At the r²SCAN level, RbBa3TaO6 (space group R-3c) shows a mean Bader basin volume (Rb) of 22.9 Å³, a mean Bader basin volume (Ba) of 24.7 Å³, a mean Bader basin volume (Ta) of 9.0 Å³ and a mean Bader basin volume (O) of 15.1 Å³. At the r²SCAN+rVV10 level, monoclinic AgPdTe₄ (space group P2/m) shows an elastic constant (C11) of 92.8 GPa, an elastic constant (C12) of 61.1 GPa, an elastic constant (C13) of 38.5 GPa, an elastic constant (C22) of 103 GPa, an elastic constant (C23) of 42.2 GPa and an elastic constant (C33) of 71.1 GPa. According to GGA-PBEsol, O replacing F in rhombohedral CsIF₆ (space group R3̄) (on 1 of 18 sublattice sites) has a substitution energy of 2.45 eV. At the r²SCAN level, the cubic TmNi₄Au(1 0 0) surface (space group F4̄3m) (outermost layer Au, subsurface 2 Ni and, on the other side, outermost layer 2 Ni, subsurface Tm) shows a mean surface energy of 2.09 J/m² and a mean tensile surface stress averaged over directions of 1.4 N/m. According to r²SCAN+U+rVV10, cubic K₆NiCl₈ (space group Fm3̄m) has a nearest neighbours (Ni–Cl) of 2.48 Å and a nearest neighbours (K–Cl) of 3.06 Å. According to PBEsol+D3(BJ), monoclinic ordered AgGaS₁.₅Te₀.₅ (space group C2) has a calculated smallest direct gap of 0.749 eV. According to r²SCAN, tetragonal HfTa₂N (space group P4/nmm) has a unscreened plasma energy of free electrons of 4.76 eV, a least unscreened plasma energy over polarisations of 3.82 eV, a lowest plasmon of 20.83 eV, a plasmonic quality −ε1/ε2 at 633 nm of 0.58, a sunlight absorbed by an opaque piece of 37 % and a daylight through a 10 nm film of 32 %. At the r²SCAN level, monoclinic Ag₂MoO₄ (space group Cm) shows a volume of 14.2 Å³/atom. Experimentally, Ag2MoO4 (Fd-3m) has a volume of 14.45 Å³/atom (298 K, diffraction). At the r²SCAN+rVV10 level, monoclinic Sc₃AsTe₃ (space group P2₁/m) (T = 300 K) shows a frequency below which heat is carried in 100 nm grains (50%) of 59 cm-1 and a frequency below which heat is carried in 100 nm grains (90%) of 136 cm-1. At the r²SCAN+U level, Cs2InPuCl6 (space group P21/c) shows a formation energy of -2.11 eV/atom. According to r²SCAN+rVV10, triclinic C₃₆H₂₈N₂NiO₂ (space group P1̄) has an electron density of states mass of 6.8 m_e, an effective density of conduction states at 300 K of 4.4e+20 per cm³, a distance to the next conduction band of 0.05 eV, a hole mass of 8.4 m_e, a hole density of states mass of 9.4 m_e and an effective density of valence states at 300 K of 7.2e+20 per cm³. According to r²SCAN+U+rVV10, rhombohedral K₃Na₃MnI₈ (space group R3̄m) has a net magnetic moment of 0.00 μB/atom. According to HSE, rhombohedral Mg₁₆Cr₃S₁₉ (space group R3) (temperature: 300) has a share of the heat-carrying phonons' scattering that is by four-phonon collisions at 300 K by the Boltzmann equation in HSE06 of 8.0 % and a free path beyond which half of the heat is carried at 300 K by the Boltzmann equation in HSE06 of 31.5 nm. According to r²SCAN, rhombohedral BaCa₆O(AsO₄)₄ (space group R3̄m) has a gap slope with pressure of 43.2 meV/GPa, a calculated gap slope with log volume of -3.92 eV, a calculated least direct gap slope with log volume of -3.90 eV and a hydrostatic bulk modulus of 90.7 GPa. According to EAM (force field), the (110) surface of Au5Ag4Al (space group P4/mmm) (8.3 Å film) has a surface energy of 1.03 J/m2. According to r²SCAN+rVV10, P-6m2 WN(10-10) on I4/mmm Ca4Bi2O(001) has a shortest distance across of 2.53 Å and an interface dipole of 0.954 eV.